Simulation summary

- brannerite-type ZnV2O6: DFT (r2SCAN) nearest neighbours (V–O) 1.66 Å, nearest neighbours (Zn–O) 1.96 Å
- ScHf2Fe4Si4 (C2/m): DFT (r2SCAN) field gradient Vzz (Sc) -1.74 ×10²¹ V/m², field gradient's asymmetry (Sc) 0.70, quadrupole coupling size (Sc) 9.27 MHz, highest NQR line (Sc) 1.88 MHz, field gradient Vzz (Hf) -15.2 ×10²¹ V/m², field gradient's asymmetry (Hf) 0.37
- Fe2OF3 (Pmn2_1): hybrid DFT (HSE06) sizes of the largest moments within atomic spheres (Fe) 3.90 μB
- CaSi2B2O8 (Pnma): DFT (r2SCAN) volume 10.5 Å³ per atom [experiment: volume 10.46 Å³/atom (diffraction)]